Calculated properties

DFT (PBE) run on IrTa (Pmma) finished: bulk modulus = 274 GPa
DFT (PBEsol) run on MoNbTaP3 (P-6) finished: calculated band gap = 0.00 eV
PET-OMAD-S (machine-learned potential) run on MoReTaP3 (P-6) finished: volume = 14.4 Å³ per atom
hybrid DFT (HSE06) run on ZnCN2 (R-3m) finished: calculated band gap = 3.48 eV; vs expt.: ZnCN2 (I-42d): band gap = 4.32 eV (indirect gap)